Y2Ga2Al3 [C2/m] was studied in r2SCAN, where its field gradient Vzz (Y) equals -3.62 ×10²¹ V/m², its field gradient's asymmetry (Y) equals 0.72, its field gradient Vzz (Ga) equals 4.72 ×10²¹ V/m², its field gradient's asymmetry (Ga) equals 0.10, its quadrupole coupling size (Ga) equals 19.5 MHz and its highest NQR line (Ga) equals 9.77 MHz.
α-silver gallate [R-3m] was studied in HSE06, where its calculated band gap equals 2.0 eV. In the lab, it shows a band gap of 2.5 eV (3-layer polytype, powder, diffuse reflectance).
Within r2SCAN with independent particles and G0W0's gap, at long wavelengths, Sn13O24 [P4_2/m] (gap: G0W0, wavelength: 589, thickness: 500) is found to have a long-wave refractive index by independent particles of 2.05 and a long-wave birefringence by independent particles of 0.148.
Within r2SCAN+rVV10, P63/mmc RhTe(10-11) on P-62m CaAgAs(10-10) (remark: this method failed a lab check: work of separation) is found to have a work of separation of 1.97 J/m².